Formula; Symmetry; experiment; Theory; K_0 [GPa]
SrMgGe; Pnma; -; DFT-PBEsol; 44
C26H24N2O4; P-1; -; r2SCAN+rVV10; 13
Sc2Cu3Sb3; Imm2; -; DFT-r2SCAN; 83
Ti4InSnC2; P-6m2; -; DFT-PBEsol; 144
Sr2Co3; P-3m1; -; r2SCAN+rVV10; 41
OsInGa2; P4_2/mnm; -; r2SCAN+rVV10; 126
MgVP2O7; P-1; -; r2SCAN+U; 86
Ta2Mo5; I4/mmm; -; SevenNet-l3i5 (machine-learned potential); 248
rhodochrosite (manganese carbonate); R-3c; bulk modulus = 114 GPa (rhodochrosite, 300 K); r2SCAN+U; 110
Rb2Sb2OF10; P2_1/c; -; DFT-r2SCAN; 16
Lu5Si3; P6_3/mcm; -; DFT-r2SCAN; 85
Y6AuSe2S3; C2/m; -; DFT-r2SCAN; 81
FeWO3F2; Cmcm; -; r2SCAN+U; 102
NiRhIrPt; P4mm; -; DFT-r2SCAN; 271
Sr2Bi2O2Se3; C2/m; -; DFT-r2SCAN; 43
NdPtAl; Pnma; -; DFT-r2SCAN; 109
TiTa2Ge2; P4/mbm; -; PET-OMAD-S (machine-learned potential); 172
Hf3TiCu2; Amm2; -; PET-OMat-S (machine-learned potential); 114
AgAu2F12; P-1; -; r2SCAN+rVV10; 25
Ni3Se8; R-3; -; DFT-r2SCAN; 62
1T-zirconium disulfide; -; bulk modulus = 32.7 GPa (powder, synchrotron XRD without pressure medium); r2SCAN+rVV10; 37
V2CuGa; P4/mmm; -; DFT-r2SCAN; 142
CaZr2Zn9; R-3m; -; DFT-r2SCAN; 93
LaY3Sc4O12; Pm; -; DFT-r2SCAN; 175
La2MgIrO6; P21/c; -; DFT-r2SCAN; 159
SrNiP; Cmce; -; DFT-r2SCAN; 78
NbMnFeSn; F-43m; -; optPBE-vdW; 195
A15 trimolybdenum silicide; -; -; rev-vdW-DF2; 256
WNb3Si3Ge; Pm; -; PET-OMat-S (machine-learned potential); 162
AgTa3O8; P21/c; -; DFT-r2SCAN; 143
ClF5; Pnma; -; DFT-r2SCAN; 5
NaGaO2; R-3m; -; r2SCAN+rVV10; 141